r²SCAN run on ScIr3B [Pm-3m] finished: superconducting T_c for a Coulomb pseudopotential of 0.10 = 0.43 K, superconducting T_c for a Coulomb pseudopotential of 0.16 = 0.00 K
r2SCAN+rVV10 run on Cs₃Ca₂F₇ [I4/mmm] finished: theoretical density = 4.28 g/cm^3, energy above the convex hull of competing phases = 0 meV per atom, cohesive energy = 4.73 eV per atom
r2SCAN+rVV10 run on PtI₂Cl₂ [Cmmm] finished: elastic modulus c44 = 20.8 GPa, elastic modulus c55 = 10.7 GPa, elastic modulus c66 = 9.8 GPa
HSE06 run on Rb6ZnS4 [P63mc] finished: calculated lowest direct bandgap = 2.75 eV, calculated fundamental gap including spin–orbit effects = 2.74 eV
r2SCAN+rVV10 run on Ba₃Ca₂Bi₃ [P6₃/mcm] finished: bulk modulus = 30 GPa
r²SCAN run on FeGa₂Sn [C222₁] (remark: the magnetic order is undecided) finished: maximum local moment m_max = 2.13 Bohr magnetons, magnetization = 0.30 T, Fermi-level spin polarization magnitude = 21 %, energy of the lowest non-ferromagnetic order relative to the ferromagnetic state = 3 meV per magnetic atom
r2SCAN + SOC run on Li6O(PO4)Cl [F-43m], electrons finished: thermoelectric power at 600 K and a carrier density of 1e+18 cm⁻³ = -514 uV/K, thermoelectric power at 600 K and a carrier density of 1e+19 cm⁻³ = -318 uV/K, thermoelectric power at 600 K and a carrier density of 1e+20 cm⁻³ = -140 uV/K
r²SCAN run on Mg₂SnO₄ (magnesium orthostannate) [P4₁22], (100) facet, top layer Mg (out of Mg₂O₂), then 2 O finished: calculated surface band gap = 3.21 eV
r2SCAN+rVV10 with HSE06 band edges run on SiC(110) (F4̄3m) deposited on tetragonal PbTiO₃(100) finished: VBO (film − the substrate) = 1.32 eV, CBO (film − the substrate) = 0.69 eV
RPBE run on InSn₂Bi [Pmmn], (001) facet (remark: relaxed again to a volume 9% larger than its try's) finished: RPBE adsorption energy of CO = -0.02 eV, RPBE adsorption energy of COOH = 0.30 eV, difference in adsorption energies ΔΔE_ads(CO − COOH) at the RPBE level = -0.32 eV
HSE06 run on C₉H₁₆O₅Si₂ [C2/c] finished: calculated E_gap = 7.4 eV
r2SCAN+U+rVV10 shifted to the HSE06 gap run on TlCuMnCl₆ [C2] finished: calculated onset–gap separation (E_onset − E_gap) = 0.12 eV, optical absorption edge at 10 μm⁻¹ (direct transitions only) = 1.48 eV, direct absorption coefficient at 589 nm = 14 per μm, ideal PCE at 0.5 μm absorber thickness (direct transitions only) = 29.7 %
r²SCAN run on K₃Hg₄ [Immm] finished: average Bader volume of K = 25.2 Å3, average Bader volume of Hg = 45.0 Å3
PBEsol run on MnAl2Ge [Cmcm], spins alternating (001) planes (remark: doubtful: the average over energy may be far from the value at the Fermi level itself, and can even change the other way) finished: electronic density of states near the Fermi level (within about 0.4 eV) = 0.419 states/eV per atom
r2SCAN + SOC run on marcasite-type ruthenium ditelluride (remark: The undoped crystal's own electrons and holes change the coefficient by 10 μV/K or more up to 10¹⁸ per cm³ at 600 K and up to 10¹⁹ at 900 K, and the second set's often at heavier doping and lower temperature too. Those values hang on the gap, and on giving electrons and holes the same relaxation time. r2SCAN usually makes a gap too narrow. HSE06 gives these bands a gap of 0.97 eV) finished: relaxation-time-normalized electrical conductivity of the undoped crystal parallel to the a axis at 300 K = 0.00032 ×10¹⁸ per Ω m s, relaxation-time-normalized electrical conductivity of the undoped crystal parallel to the a axis at 600 K = 0.083 ×10¹⁸ per Ω m s, relaxation-time-normalized electrical conductivity of the undoped crystal parallel to the a axis at 900 K = 0.71 ×10¹⁸ per Ω m s, intrinsic b-axis conductivity per unit relaxation time (σ_b/τ) at T = 300 K = 0.00020 ×10¹⁸ per Ω m s, intrinsic b-axis conductivity per unit relaxation time (σ_b/τ) at T = 600 K = 0.055 ×10¹⁸ per Ω m s, intrinsic b-axis conductivity per unit relaxation time (σ_b/τ) at T = 900 K = 0.51 ×10¹⁸ per Ω m s
r2SCAN+D3(BJ) run on moncheite (platinum ditelluride) finished: a-axis lattice constant = 4.041 Å, cell length c = 5.244 Å, theoretical density = 10.08 g/cm^3, ⟨d_NN⟩ = 2.700 Å, shortest interatomic distance involving Pt = 2.700 Å; vs experiment: a = 4.025, c = 5.224 Å (trigonal 1T (CdI2 type), single crystal, X-ray diffraction), density = 10.16 g/cm³ (moncheite)
r²SCAN run on Mg₆NiRh₅ [Immm] finished: formation energy = -0.4 eV per atom
r2SCAN+rVV10 run on fcc Pd(100) covered by perovskite LaLuO₃(100) (remark: this method missed its lab check) finished: out-of-plane static ε_r of the film = 25.5
r2SCAN with HSE06 band edges run on stannite silver zinc tin sulfide, V_S, under the most favorable growth conditions for the defect finished: charge-state 0 formation energy (E_F at the VB maximum) = 1.29 eV
r2SCAN, for the best-conducting or the mean polarisation run on ScNi₅ [P6/mmm] finished: lowest plasmon resonance energy (max-conductivity or avg. polarization) = 8.59 eV
PET-OMAD-S (machine-learned potential) run on HgSnAsSb [I2₁2₁2₁] finished: formation energy = 0.0 eV per atom
r²SCAN run on verbeekite (palladium diselenide), temperature: 300 K finished: median MFP of heat-carrying phonons = 48 nm, median v_g (heat carriers) = 1.9 km/s, median heat-carrier lifetime = 24 ps
r²SCAN run on half-Heusler ZrCoSb [F-43m], at 600 K finished: force from third-order IFCs as % of that from second-order IFCs at classical thermal displacements = 16, four-phonon scattering as a percentage of all scattering of heat-carrying phonons = 10, 100 × κ_C/(κ_P + κ_C) = 1
r2SCAN with HSE06 band edges run on TiGeO₄ [P2₁/c], Geᵢ, under the most favorable growth conditions for the defect (remark: further charges may be stable) finished: charge-state +4 formation energy (E_F at the VB maximum) = -7.69 eV, charge-state +3 formation energy (E_F at the VB maximum) = -4.75 eV